Simulation summary

Formula & Space group & Case & Theory & Remark & Theoretical direct band gap [eV] & experimental value \\
\hline
Bi2Te3 & - & sheet & HSE06 & - & 1.771 & - \\
GeSnO3 & Pm-3m & - & HSE06@PBE & - & 3.698 & - \\
antifluorite Mg2Sn & Fm-3m & -1.5% biaxial strain in the (001) plane & r2SCAN & doubtful: the gap is so narrow that the bands may be crossed or inverted & 2.000 & unstrained Mg2Sn (Fm-3m): smallest direct gap = 1.2 eV \\
antifluorite sodium telluride & - & - & GW (G₀W₀@PBE) & - & 3.563 & - \\
hafnium oxide (HfO₂) & P4₂/nmc & at 7.5 gigapascals & GW (G₀W₀@PBE) & - & 6.403 & HfO2 (monoclinic, P21/c) at ambient pressure: smallest direct gap = 5.61 eV (powder, 300 K, diffuse reflectance) \\
zinc-blende InP & F-43m & +0.75% biaxial strain in the (111) plane & PBEsol & - & 0.450 & unstrained InP (sphalerite, F-43m): band gap = 1.35 eV (at Γ) \\
zinc-blende BeSe & F-43m & - & GW (G₀W₀@PBEsol) & - & 5.782 & smallest direct gap = 5.5 eV (zincblende, direct gap at zone centre) \\
cristobalite-like boron phosphate & - & biaxial ε∥ = +1.5%, (110) plane & HSE06@PBE & - & 9.585 & - \\
fluorite-type SrCl2 & Fm-3m & -1% biaxial strain in the (110) plane & GW (G₀W₀@PBE) & - & 8.094 & unstrained SrCl2 (Fm-3m): band gap = 7.5 eV (Cl K and L2) \\
cubic barium fluoride & - & at 6 gigapascals & LDA & - & 7.101 & BaF2 (Fm-3m) at ambient pressure: smallest direct gap = 11.0 eV (far-UV reflectance) \\
rutile germanium dioxide & P4₂/mnm & biaxial ε∥ = -2.4%, (001) plane & HSE06 & - & 3.854 & unstrained GeO2 (rutile, P42/mnm): optical gap = 5.35 eV (direct-allowed transition) \\
MgGeN2 & R-3m & - & PBE0@PBE & - & 4.845 & MgGeN2 (Pna21): band gap = 4.28 eV (film, optical transmittance) \\
ordered Ga₀.₇₅Al₀.₂₅As & Pm & biaxial ε∥ = -2%, (001) plane & HSE06@PBE & - & 1.516 & Ga0.75Al0.25As (alloy, F-43m): band gap = 1.81 eV (film, 300 K, direct, reflectivity) \\
rutile-type silica & - & - & B3LYP & - & 7.960 & optical gap = 8.75 eV (single crystal, 290 K, optical absorption threshold) \\
ordered CdS₀.₅Se₀.₅ & P4̄m2 & biaxial ε∥ = -0.8%, (001) plane & WC & - & 0.618 & - \\
CuAu-type In₀.₅Ga₀.₅P & - & +2% equibiaxial strain in (001), other strain components zero & LDA & - & 0.722 & unstrained In0.5Ga0.5P (alloy, F-43m): band gap = 1.9 eV (295 K) \\
ZrGeC₂ & R3m & - & r2SCAN & - & 1.473 & - \\
zinc-blende AlAs & F-43m & -2% uniaxial strain along [111] & GW (G₀W₀@PBE) & - & 2.637 & unstrained AlAs (F-43m): smallest direct gap = 3.01 eV (300 K) \\
GeSi₂N₄ & P2₁/m & -0.8% [010] uniaxial strain & HSE06@PBE & - & 5.404 & - \\
vacancy-ordered double perovskite Rb2SnCl6 & Fm-3m & at 0.5 GPa & HSE06@PBE & - & 3.823 & Rb2SnCl6 (Fm-3m) at ambient pressure: optical gap = 4.42 eV (powder, diffuse reflectance) \\
ordered MoS₁.₇₅Se₀.₂₅ & P3m1 & at 2 gigapascals & HSE06@PBE & - & 1.965 & - \\
ilmenite CdSnO3 & R-3 & on the lattice of CaSnO3 & HSE06@PBE & - & 2.653 & unstrained CdSnO3 (ilmenite, R-3): band gap = 3.07 eV \\
SrMg₂N₂ & P3̄m1 & +1.6% strain along [112̄0], no Poisson relaxation & HSE06@PBE & - & 2.865 & - \\
potassium chloride (KCl) & - & (110) film, around 9 Å in thickness & HSE06@PBE & - & 5.689 & - \\
wurtzite cadmium telluride & P6₃mc & - & r²SCANh & - & 1.844 & CdTe (P63mc): band gap = 1.47 eV (film, UV-Vis absorption) \\
K₃BrO & Pm3̄m & - & r2SCAN & - & 1.354 & - \\
ordered In₀.₇₅Al₀.₂₅P & P3m1 & fixed Ga₃AlP₄ cell & LDA & - & 1.593 & In0.75Al0.25P (alloy, P63mc): band gap = 2.05 eV (nanostructure, 300 K, cathodoluminescence) \\
ordered Hf₀.₅Ti₀.₅O₂ & I4̄m2 & at 15 gigapascals & GLLB-SC & - & 4.723 & - \\
Al₃PAs₂ & I4̄m2 & - & PBE & - & 1.820 & - \\
1T-tin disulfide & - & - & HSE03 & - & 2.495 & smallest direct gap = 2.88 eV (optical measurement) \\
Ga₂AlN₃ & P3̄m1 & - & HSE06 & - & 4.063 & Ga2AlN3 (alloy, P63mc): band gap = 4.09 eV (film, photoluminescence peak) \\
Li₂PdO₂ & Immm & -2.25% [010] uniaxial strain & LAK & - & 2.129 & - \\